First-principles data

## orthorhombic CaFeO3
PBE+U results
max. atomic moment: 3.50 μ_B
saturation magnetization: 0.84 T
magnitude of the spin polarization at the Fermi level: 100 %
min(E_non-FM) − EFM: 7 meV per magnetic atom
measured: ordered moment = 3.5 μB (for Fe, the larger of two Fe moments, in a spiral model, at 15 K, by neutron diffraction, on a powder)